DFT results

Calculations on Ca2In2Mg2Sr [No. 166] with r²SCAN yield a Sr 4d projected DOS at the Fermi level (states/eV per Sr atom) of 0.22, a Ca 3d projected DOS at the Fermi level (states/eV per Ca atom) of 0.31, an In 5s projected DOS at the Fermi level (states/eV per In atom) of 0.003 and an In 5p projected DOS at the Fermi level (states/eV per In atom) of 0.26.

Calculations on Y2GeTe4 [C2/m] with r2SCAN+rVV10 yield an electron DOS effective mass of 1.0 m_e, a conduction band effective density of states Nc at 300 K of 2.7e+19 per cm³, an energy separation between the two lowest conduction bands of 0.56 eV, a valence-band hole effective mass of 0.59 m_e, a m*_DOS,h of 1.4 m_e and a hole effective density of states (Nv) at 300 K of 4e+19 per cm³.

With HSE, we obtain for the (W_Hf + O_i) complex in monoclinic hafnium oxide [No. 14] (remark: W_Hf–O_i(-2) is lower with its parts further apart) a spin magnetic moment in the -2 charge state of 2 μB.

Calculations on LaNi2ScSn2 [No. 164] (under 3 GPa) with HISS yield a lowest q = 0 optical phonon frequency ν_opt (minus sign if imaginary) of 99.56 cm-1.

Calculations on Ba2CmMoO6 [No. 2] with r2SCAN+U yield a number of 4d electrons per molybdenum atom in filled states of 3.5, a normalized first moment of the occupied Mo 4d projected density of states about the VBM of -4.91 eV, a number of 2p electrons per oxygen atom in filled states of 5.0 and a normalized first moment of the occupied O 2p projected density of states about the VBM of -3.61 eV.

With r²SCAN, we obtain for Sr2IrO4 (distrontium iridium tetroxide) [No. 189] (remark: the magnetic order is undecided) a max. atomic moment of 0.46 μB, a magnetization of 0.04 T and an energetic preference for ferromagnetism over the lowest-lying alternative ordering of -4 meV per magnetic atom. In experiments on Sr2IrO4 (K2NiF4 type), the saturation moment per atom is 0.02 μB (in a saturating field, weak ferromagnetism of canted antiferromagnet, isothermal magnetisation). In experiments on Sr2IrO4 (single-layer Ruddlesden-Popper, tetragonal, I41/acd), the ordered moment is 0.29 μB (for Ir, neutron powder diffraction).

Calculations on electron carriers in CdCu2GeSe3Te [No. 8] with r2SCAN + spin-orbit coupling (remark: The undoped crystal's own electrons and holes change the coefficient by 10 μV/K or more up to 10¹⁸ per cm³ at 600 K and up to 10¹⁹ at 900 K, and the second set's often at heavier doping and lower temperature too. Those values hang on the gap, and on giving electrons and holes the same relaxation time. r2SCAN usually makes a gap too narrow. HSE06 gives these bands a gap of 0.72 eV) yield a peak τ-scaled power factor σS²/τ at 300 K under the constraint abs(S) ≥ 100 μV K⁻¹ of 0.74 ×10¹⁰ W/(m K² s) and a peak τ-scaled power factor σS²/τ at 600 K under the constraint abs(S) ≥ 100 μV K⁻¹ of 8.3 ×10¹⁰ W/(m K² s).

Calculations on FeGa2S2Se2 [No. 5] with r²SCAN yield a principal EFG component Vzz at the Fe site of 13.1 ×10²¹ V/m², a quadrupole asymmetry parameter for iron of 0.78, a principal EFG component Vzz at the Se site of -20.7 ×10²¹ V/m², a quadrupole asymmetry parameter for selenium of 0.63, a principal EFG component Vzz at the S site of -9.69 ×10²¹ V/m² and a quadrupole asymmetry parameter for sulfur of 0.65.

Calculations on Ti3Cu [P4/mmm] with r²SCAN yield a hyperbolic bandwidth of 0.00 eV and an average interband ε₂ between 800 and 2500 nm of 49.

Calculations on CoNi4Rh4 [No. 139] with GGA-PBEsol (remark: doubtful) yield a formation energy from the elements of 0.09 eV/atom.

With r2SCAN+rVV10 with HSE06 band edges, we obtain for the F_Se defect in AgHfKSeTe2 [No. 11] a (1+/0) CTL above the VBM of 0.59 eV and a (1+/0) CTL below the CBM of 0.03 eV.

With r2SCAN+rVV10, we obtain for amorphous aluminum titanium silicon lanthanum oxide (Ti/(Al+Ti+Si+La) = 0.33, Si/(Al+Ti+Si+La) = 0.17, La/(Al+Ti+Si+La) = 0.06) (remark: a learned potential made the glass) a mass density ρm of 3.53 g/cm3.